When orthorhombic GaZn2AgTe4 (Pmn2_1) is calculated with r2SCAN meta-GGA, the atomic volume is 29.6 Å³/atom.

We ran r2SCAN+rVV10 on tetragonal ordered TlIn0.5Al0.5Se2 (I-42m) and found that its atomic volume is 26.9 Å³/atom.

When orthorhombic ZnAuLaGe (Cmcm) (no spin) is calculated with r2SCAN meta-GGA, the atomic volume is 21.7 Å³/atom.

We ran DFT (PBE) on tetragonal silicon dicarbodiimide (Si(CN2)2) (P-4n2) and found that its atomic volume is 20.2 Å³/atom.

When Heusler InPd2Lu (Fm-3m) is calculated with r2SCAN meta-GGA, the atomic volume is 18.5 Å³/atom.

We ran PBE0 on Na2Sr2NCl3 (R-3m) and found that its atomic volume is 22.6 Å³/atom.

When trigonal ZnBeS2 (P3m1) (-1.5% biaxial strain in the (0001) plane) is calculated with DFT (PBEsol), the atomic volume is 16.3 Å³/atom.

When monoclinic ordered Cs0.25Rb0.75O (C2) is calculated with RPBE, the atomic volume is 26.3 Å³/atom.

When ZrSiB (Cmcm) is calculated with r2SCAN meta-GGA, the atomic volume is 14.2 Å³/atom.

We ran r2SCAN meta-GGA on CaC2-type yttrium dicarbide and found that its atomic volume is 13.9 Å³/atom. Experiment gives it a volume of 13.95 Å³/atom (diffraction).

When hexagonal Ba5As3H (P6_3/mcm) is calculated with r2SCAN+rVV10, the atomic volume is 32.0 Å³/atom.

When orthorhombic AlIn2Sb3 (Imm2) is calculated with PET-OMAD-S (machine-learned potential), the atomic volume is 32.6 Å³/atom.

When Cs2InSnBr6 (P4/mmm) is calculated with r2SCAN+rVV10, the atomic volume is 37.7 Å³/atom.

We ran r2SCAN+rVV10 on hexagonal Pb2CaBr6 (P-62m) and found that its atomic volume is 27.9 Å³/atom.

When orthorhombic ordered Rb0.5Na0.5NbO3 (Amm2) is calculated with r2SCAN meta-GGA, the atomic volume is 13.2 Å³/atom.

When hexagonal Al3NiSm3Ge2 (P-62m) is calculated with r2SCAN meta-GGA, the atomic volume is 20.2 Å³/atom.

We ran DFT (PBEsol) on LaAuGe (P63mc) (at 2 GPa) and found that its atomic volume is 22.5 Å³/atom. Experimentally, LaAuGe (P63mc) at ambient pressure has a volume of 23.45 Å³/atom (diffraction).

When GeC (R-3m) is calculated with PET-MAD-S 1.6 (machine-learned potential), the atomic volume is 12.2 Å³/atom.

When Ba2BiSbAs (Imm2) is calculated with r2SCAN meta-GGA, the atomic volume is 34.7 Å³/atom.

When rhombohedral Pt2LaLi2As2 (R-3m) is calculated with r2SCAN meta-GGA, the atomic volume is 18.2 Å³/atom.

When BaGa2O4 (Ima2) is calculated with r2SCAN+U, the atomic volume is 15.4 Å³/atom.

When orthorhombic RaRb4As2 (I2_12_12_1) is calculated with r2SCAN+rVV10, the atomic volume is 40.0 Å³/atom.

We ran r2SCAN meta-GGA on Mo2N (P42/mnm) and found that its atomic volume is 12.4 Å³/atom. Experimentally, Mo2N (I41/amd) has a volume of 11.76 Å³/atom (diffraction).

When orthorhombic Al3Re (Immm) is calculated with r2SCAN meta-GGA, the atomic volume is 14.5 Å³/atom.

When rhombohedral LiSbTeO6 (R3) is calculated with r2SCAN meta-GGA, the atomic volume is 11.0 Å³/atom.

We ran r2SCAN meta-GGA on fluorite-type cobalt disilicide (Fm-3m) (at 4 GPa) and found that its atomic volume is 12.3 Å³/atom. Experiment gives CoSi2 (Fm-3m) at ambient pressure a volume of 12.87 Å³/atom (diffraction).

When cubic boron nitride (BN) (F-43m) (at 6 GPa) is calculated with GFN1-xTB (tight binding), the atomic volume is 5.8 Å³/atom. Experimentally, BN (F-43m) at ambient pressure has a volume of 5.91 Å³/atom (diffraction).

When Ba2LaCuZrO7 (I4mm) is calculated with r2SCAN meta-GGA, the atomic volume is 14.5 Å³/atom.

When orthorhombic Sr(OH)2·H2O (Pmc2_1) is calculated with r2SCAN+rVV10, the atomic volume is 9.1 Å³/atom.

When AlB2-type Al2Th is calculated with r2SCAN+rVV10, the atomic volume is 23.3 Å³/atom. In experiments on it, the volume is 23.13 Å³/atom (diffraction).

When orthorhombic ZrCo2Si2 (Fmmm) is calculated with DFT (PBEsol), the atomic volume is 13.2 Å³/atom.

When trigonal PtAg2I6 (P-31m) is calculated with r2SCAN+D4, the atomic volume is 35.2 Å³/atom.